Simulation summary

formula & space group & system & functional & total (electronic + ionic) dielectric constant & experimental value \\
\hline
Bi4Te3Se3 & Cm & - & r²SCAN and r²SCAN+rVV10 & 61.0 & - \\
Ba$_{2}$LaSbO$_{6}$ & R$\bar{3}$ & -1.5% biaxial strain parallel to (0001), zero out-of-plane strain & DFT (PBEsol) & 21.6 & unstrained Ba2LaSbO6 (R-3): static permittivity 15.8 (polycrystal, resonant modes of a filled microwave cavity) \\
Ca5MgS6 & C2/m & - & r2SCAN meta-GGA & 12.6 & - \\
Zn$_{6}$ZrO$_{8}$ & Fm$\bar{3}$m & - & PBEsol+U & 27.6 & - \\